First-principles data

1. spinel magnesium manganite in #141: HSE06 magnitude of the largest Mn magnetic moment within atomic spheres 3.33 Bohr magnetons
2. Li3Ni2TiO6 in C2/m: HSE06 magnitude of the largest Ni magnetic moment within atomic spheres 1.45 Bohr magnetons, magnitude of the largest O magnetic moment within atomic spheres 0.18 Bohr magnetons
3. Ba8V7O22 in C2/m: HSE06 magnitude of the largest V magnetic moment within atomic spheres 1.50 Bohr magnetons
4. orthorhombic CsSrTiF₆ in #74: HSE06 magnitude of the largest Ti magnetic moment within atomic spheres 0.71 Bohr magnetons
5. triclinic CuCdCl₄·4H₂O in #2: HSE06 magnitude of the largest Cu magnetic moment within atomic spheres 0.73 Bohr magnetons
6. PaUO4 in P4/mmm: HSE06 magnitude of the largest U magnetic moment within atomic spheres 1.87 Bohr magnetons, magnitude of the largest Pa magnetic moment within atomic spheres 0.66 Bohr magnetons
7. La2CoPtO6 in P21/c: HSE06 magnitude of the largest Co magnetic moment within atomic spheres 2.58 Bohr magnetons; vs observed: ordered moment = 2.8 μB (monoclinic double perovskite, for Co, 12 K, neutron powder diffraction)
8. orthorhombic Dy₃ReO₇ in #20: HSE06 (remark: 4f moments left out) magnitude of the largest Re magnetic moment within atomic spheres 0.88 Bohr magnetons
9. trigonal K₂RaMnV₂O₈ in #164: HSE06 magnitude of the largest Mn magnetic moment within atomic spheres 4.25 Bohr magnetons
10. monoclinic Li₄MnSi₂O₇ in #9: HSE06 magnitude of the largest Mn magnetic moment within atomic spheres 4.05 Bohr magnetons
11. triclinic MgZn₆Mn₁₂O₂₄ in #1: HSE06 magnitude of the largest Mn magnetic moment within atomic spheres 4.04 Bohr magnetons, magnitude of the largest O magnetic moment within atomic spheres 0.14 Bohr magnetons
12. RbMnHfF7 in Cmcm: HSE06 magnitude of the largest Mn magnetic moment within atomic spheres 4.32 Bohr magnetons
13. PbCd2Ni6Te3O18 in P63/m: HSE06 magnitude of the largest Ni magnetic moment within atomic spheres 1.70 Bohr magnetons
14. triclinic MoO₂Te in #2: HSE06 magnitude of the largest Mo magnetic moment within atomic spheres 1.74 Bohr magnetons
15. BaCu2Ge2O7 in Pnma: HSE06 magnitude of the largest Cu magnetic moment within atomic spheres 0.72 Bohr magnetons
16. TlCeVCl6 in P-31c: HSE06 magnitude of the largest V magnetic moment within atomic spheres 2.50 Bohr magnetons, magnitude of the largest Ce magnetic moment within atomic spheres 0.99 Bohr magnetons
17. tetragonal BaSmCuO₂(BO₃) in #100: HSE06 (remark: 4f moments left out) magnitude of the largest Cu magnetic moment within atomic spheres 0.68 Bohr magnetons
18. monoclinic CaMnCl₄ in #10: HSE06 magnitude of the largest Mn magnetic moment within atomic spheres 4.52 Bohr magnetons
19. Co3TeO8 in P63mc: HSE06 magnitude of the largest O magnetic moment within atomic spheres 0.48 Bohr magnetons, magnitude of the largest Co magnetic moment within atomic spheres 0.14 Bohr magnetons
20. monoclinic BaNi₃FeO₈ in #12: HSE06 magnitude of the largest Fe magnetic moment within atomic spheres 4.03 Bohr magnetons, magnitude of the largest Ni magnetic moment within atomic spheres 0.88 Bohr magnetons, magnitude of the largest O magnetic moment within atomic spheres 0.13 Bohr magnetons
21. monoclinic Ce₃Th₂O₉ in #8: HSE06 magnitude of the largest Ce magnetic moment within atomic spheres 0.81 Bohr magnetons
22. monoclinic LiHf₂VF₁₁ in #12: HSE06 magnitude of the largest V magnetic moment within atomic spheres 2.27 Bohr magnetons
23. tetragonal BaMn₂(PO₄)₂ in #142: HSE06 magnitude of the largest Mn magnetic moment within atomic spheres 4.21 Bohr magnetons
24. orthorhombic Ba₂Ti₂O₅ in #74: HSE06 magnitude of the largest Ti magnetic moment within atomic spheres 0.62 Bohr magnetons
25. Mn2ThO6 in C2/m: HSE06 magnitude of the largest Mn magnetic moment within atomic spheres 2.58 Bohr magnetons
26. monoclinic IrClF₄ in #4: HSE06 magnitude of the largest Ir magnetic moment within atomic spheres 0.85 Bohr magnetons, magnitude of the largest F magnetic moment within atomic spheres 0.18 Bohr magnetons, magnitude of the largest Cl magnetic moment within atomic spheres 0.14 Bohr magnetons
27. orthorhombic K₂LiCoF₆ in #71: HSE06 magnitude of the largest Co magnetic moment within atomic spheres 3.21 Bohr magnetons, magnitude of the largest F magnetic moment within atomic spheres 0.11 Bohr magnetons
28. cubic Sr₂VWO₆ in #225: HSE06 magnitude of the largest V magnetic moment within atomic spheres 1.91 Bohr magnetons
29. rhombohedral CrVMo₂O₆ in #146: HSE06 magnitude of the largest Cr magnetic moment within atomic spheres 2.44 Bohr magnetons, magnitude of the largest Mo magnetic moment within atomic spheres 1.65 Bohr magnetons, magnitude of the largest V magnetic moment within atomic spheres 1.51 Bohr magnetons
30. tetragonal LaNiRhAsP in #129: HSE06 magnitude of the largest Rh magnetic moment within atomic spheres 0.36 Bohr magnetons
31. tetragonal LuMnF₆ in #139: HSE06 magnitude of the largest Mn magnetic moment within atomic spheres 3.31 Bohr magnetons
32. double perovskite LiLa₂MoO₆: HSE06 magnitude of the largest Mo magnetic moment within atomic spheres 0.49 Bohr magnetons